Computed values

Q: What does PET-OMAD-S (machine-learned potential) give for Zr3Hf in Pm-3m?
A: The bulk modulus is 89 GPa.

Task: estimate the GGA-PBE result for chalcopyrite copper indium disulfide in I-42d.
Answer: formation energy from the elements -0.49 eV atom⁻¹
As measured, CuInS2 (I-42d) has a formation enthalpy of -222 kJ/mol, or -0.574 eV per atom (from 902 to 1,110 K, by Knudsen-cell mass spectrometry).

Task: estimate the r²SCAN result for V4O9 in Cm.
Answer: density ρ 4.24 g/cc, decomposition energy (negative if stable) 68 meV atom⁻¹ and E_coh 5.89 eV atom⁻¹
When V4O9 (orthorhombic, Pnma) is measured, the density is 3.77 g/cm³ (X-ray density).

Task: estimate the r²SCAN result for Tl2CdSiTe4 in I-42m.
Answer: bulk modulus 24 GPa

Q: What does HSE give for CsYCdTe3 in Cmcm?
A: The calculated bandgap is 2.24 eV.

Task: estimate the r2SCAN+rVV10 result for GeO2 (germanium oxide) in I-42d.
Answer: formation energy from the elements -1.77 eV atom⁻¹
In experiments on GeO2 (phase not stated), the formation enthalpy is -580 kJ/mol, or -2.004 eV/atom (298 K).

Q: What does r²SCAN give for Rb4V2O7 in P-3m1?
A: The mean atomic volume is 19.6 Å³ per atom.

Q: What does rev-vdW-DF2 give for AuIBr2Cl2 in P-1?
A: The formation energy from the elements is -0.20 eV atom⁻¹.